Q: What does PBE give for Nb in Im-3m (at 6 GPa)?
A: The mean linear thermal expansion coefficient at 300 K is 6.585 10⁻⁶/K, the mean Grüneisen parameter at 300 K is 1.602, the heat capacity at constant pressure at 300 K is 25.01 J/(mol K) and the entropy at 298.15 K is 35.10 J/(mol K).
Experiment gives Nb (Im-3m) at ambient pressure a Grüneisen parameter of 1.7, a heat capacity of 24.9 J/(mol K) and a standard entropy of 36.4 J/(mol K) (298.15 K, evaluated compilation). Experiment gives Nb (bcc, Im-3m) at ambient pressure a linear thermal expansion coefficient of 7.07 10⁻⁶/K.

Task: estimate the PBEsol, harmonic, at constant volume result for Al2 Mg1 Pt1 in Cmcm, no. 63 (element: Pt).
Answer: harmonic heat capacity at 298 K by PBEsol 90.8 J/(mol K)

Task: estimate the PBEsol result for Cu3 Ni1 in P6̄m2, no. 187.
Answer: entropy at 298.15 K 121.08 J/(mol K)

Task: estimate the PET-OMAD-S (machine-learned potential) result for B6 Ta1 V2 in R3̄m, no. 166.
Answer: mean linear thermal expansion coefficient at 300 K 5.246 10⁻⁶/K, mean Grüneisen parameter at 300 K 1.285, heat capacity at constant pressure at 300 K 142.02 J/(mol K) and entropy at 298.15 K 114.30 J/(mol K)

Q: What does PET-OMAD-S (machine-learned potential) give for rock-salt CaO in Fm-3m?
A: The mean linear thermal expansion coefficient at 300 K is 12.01 10⁻⁶/K, the mean Grüneisen parameter at 300 K is 1.525, the heat capacity at constant pressure at 300 K is 43.10 J/(mol K) and the entropy at 298.15 K is 41.24 J/(mol K).
When CaO (Fm-3m) is measured, the linear thermal expansion coefficient is 13.6 10⁻⁶/K (293 to 1473 K), the Grüneisen parameter is 1.19 (lime, 298 K), the heat capacity is 42.8 J/(mol K) (lime, 298 K) and the standard entropy is 38.1 J/(mol K) (cubic, 298 K).

Q: What does PET-MAD, by thermodynamic integration give for Pt2 Si2 Y1 in P4/nmm, no. 129?
A: The melting point by a universal potential is 1872 K, the heat of fusion by a universal potential is 170.5 kJ/mol and the change of volume on melting by a universal potential is 8.7 %.

Q: What does PET-OMAD-S (machine-learned potential) give for Ga2 In1 Sb3 in I4̄m2, no. 119?
A: The lowest optical phonon at the zone centre (negative if imaginary) is 41.37 cm⁻¹, the mean linear thermal expansion coefficient at 300 K is 6.268 10⁻⁶/K, the mean Grüneisen parameter at 300 K is 0.645, the heat capacity at constant pressure at 300 K is 144.42 J/(mol K) and the entropy at 298.15 K is 247.80 J/(mol K).

Q: What does a learned potential, harmonic, at constant volume, on a structure that the potential relaxed and DFT didn't give for B1 Sn2 Ta6 in P6̄2m, no. 189 (element: Sn)?
A: The harmonic heat capacity at 298 K by a learned potential is 207.0 J/(mol K).

Q: What does PET-OMAD-S (machine-learned potential) give for NaCl-type LiBr (under 10 GPa pressure)?
A: The mean linear thermal expansion coefficient at 300 K is 14.16 10⁻⁶/K, the mean Grüneisen parameter at 300 K is 1.401, the heat capacity at constant pressure at 300 K is 45.38 J/(mol K) and the entropy at 298.15 K is 58.42 J/(mol K).
In experiments on LiBr (Fm-3m) at ambient pressure, the linear thermal expansion coefficient is 49.8 10⁻⁶/K (293 K), the heat capacity is 48.94 J/(mol K) (298.15 K) and the standard entropy is 74.27 J/(mol K) (298.15 K). In experiments on LiBr (rock salt, Fm-3m) at ambient pressure, the Grüneisen parameter is 1.834 (300 K).

Q: What does PBEsol, harmonic give for Ba1 N2 Si1 in Cmce, no. 64?
A: The ratio of the lowest phonon gap's upper edge to its lower (1 if there is no gap) by PBEsol is 1.11, the zero-point energy by PBEsol is 77.3 meV per atom and the vibrational entropy at 298 K by PBEsol is 80.8 J/(mol K).

Q: What does PBEsol give for Al3InN4 in Cm?
A: The mean linear thermal expansion coefficient at 300 K is 3.237 10⁻⁶/K, the mean Grüneisen parameter at 300 K is 0.743, the heat capacity at constant pressure at 300 K is 133.12 J/(mol K) and the entropy at 298.15 K is 109.12 J/(mol K).

Task: estimate the a learned potential, quasi-harmonic to first order, at constant pressure, on a structure that the potential relaxed and DFT didn't result for NiBi2Se in R-3m.
Answer: heat capacity at constant pressure at 300 K by a learned potential 99.2 J/(mol K)